Computed values

Q: What does HISS give for MgCd2S3 (P3m1) (biaxially strained by -3% in the (0001) plane)?
A: The calculated E_gap is 2.89 eV.

Q: What does DFT (r2SCAN) give for BaPd3P2 (C2/m)?
A: The calculated E_gap is 0.00 eV.

Task: estimate the r2SCAN+rVV10 result for Rb3Pm3ThSe8 (R-3m) (remark: 4f levels left out).
Answer: calculated E_gap 2.30 eV

Task: estimate the DFT (r2SCAN) result for Ta2TcO7 (I-4m2).
Answer: calculated E_gap 1.13 eV

Task: estimate the rSCAN result for BaAu2Ga2 (I4/mmm) (+0.75% axial strain in the [001] direction).
Answer: calculated E_gap 0.00 eV

Q: What does DFT-LDA give for Hf3ZrMo6Cr2 (R3m)?
A: The calculated E_gap is 0.00 eV.

Task: estimate the hybrid DFT (HSE06) result for Al2AsS4 (P4/nnc).
Answer: calculated E_gap 3.00 eV

Q: What does hybrid DFT (HSE06) give for RbLiCdSe2 (I-4m2)?
A: The calculated E_gap is 2.46 eV.

Q: What does hybrid DFT (HSE06) give for HoPdAs (Pnma) (remark: 4f levels left out)?
A: The calculated E_gap is 0.00 eV.

Task: estimate the HSE06+D3(BJ) result for a 2D sheet of HfTaTi2Se8 (C2/m) (2 monolayers).
Answer: calculated E_gap 0.00 eV

Q: What does r2SCAN+rVV10 give for Ba3Fe3Se7 (P63mc)?
A: The calculated E_gap is 1.05 eV.

Task: estimate the hybrid DFT (HSE06) result for the random-alloy phase of HfxMo1−xO2 (x = 0.875) (P21/c).
Answer: calculated E_gap 3.10 eV

Q: What does r2SCAN+rVV10 give for cubic lithium cesium molybdate?
A: The calculated E_gap is 4.91 eV.
Measurements on it find an optical gap of 4.2 eV (single crystal, optical absorption edge).

Q: What does hybrid DFT (HSE06) give for Bi2FeF11 (Ibam)?
A: The calculated E_gap is 0.28 eV.

Q: What does hybrid DFT (HSE06) give for Tl2NbBr6 (P21/c)?
A: The calculated E_gap is 1.18 eV.

Task: estimate the r2SCAN+U result for AgMnPdO4 (Imma).
Answer: calculated E_gap 0.41 eV

Task: estimate the r2SCAN+rVV10 result for Cd3ZnTe4 (I-42m).
Answer: calculated E_gap 1.30 eV

Task: estimate the hybrid DFT (HSE06) result for Au2SnTe2S (Cmc21).
Answer: calculated E_gap 0.15 eV

Q: What does r2SCANh give for K2PbO3 (Cmc21)?
A: The calculated E_gap is 2.66 eV.

Q: What does hybrid DFT (HSE06) give for CsRb2UF8 (I-4m2)?
A: The calculated E_gap is 3.40 eV.

Task: estimate the HSE06+D3 result for tetrabromomethane (CBr4) (I-42m).
Answer: calculated E_gap 4.28 eV

Q: What does optB86b-vdW give for CaMoO4 (P4/nbm)?
A: The calculated E_gap is 2.88 eV.
As measured, CaMoO4 (I41/a) has a band gap of 4.76 eV (single crystal, optical absorption edge).

Task: estimate the hybrid DFT (HSE06) result for LaScCu2Ni2 (P-3m1).
Answer: calculated E_gap 0.00 eV

Task: estimate the hybrid DFT (HSE06) result for MgAl2Te3Se (Aem2).
Answer: calculated E_gap 1.65 eV

Task: estimate the r2SCAN+U result for NiIrTeO6 (P-31c).
Answer: calculated E_gap 0.00 eV

Q: What does hybrid DFT (HSE06) give for HfMo6S14Br6Cl6 (R-3m)?
A: The calculated E_gap is 2.84 eV.

Task: estimate the DFT (r2SCAN) result for Y2Ag5Zn5 (Pmmm).
Answer: calculated E_gap 0.00 eV

Q: What does hybrid DFT (HSE06) give for Cu2MgV2O8 (C2/m)?
A: The calculated E_gap is 3.66 eV.

Task: estimate the rVV10 result for MgSn2As2(11-20) surface (R-3m) (6.1-Å-thick slab).
Answer: calculated E_gap 0.27 eV

Task: estimate the HISS result for Rb2LiMoF6 (Fm-3m) (in the K2LiMoF6 lattice).
Answer: calculated E_gap 5.56 eV

Task: estimate the hybrid DFT (HSE06) result for CsZn3F9 (P6/mmm).
Answer: calculated E_gap 0.00 eV

Task: estimate the TM result for W3Mo5 (P4mm).
Answer: calculated E_gap 0.00 eV